Calculated properties

Task: estimate the r²SCAN result for CaMnGe (space group P4/nmm).
Answer: elastic constant (C11) 127 GPa, elastic constant (C12) 9.7 GPa, elastic constant (C13) 36.4 GPa, elastic constant (C33) 92.5 GPa, elastic constant (C44) 46.1 GPa and elastic constant (C66) 45.1 GPa

Task: estimate the r²SCAN result for hexagonal close-packed Tb (remark: 4f moments left out).
Answer: log moment slope with log volume 0.87 and hydrostatic bulk modulus 40.7 GPa
Measurements on it find a bulk modulus of 38.7 GPa (CRC handbook value).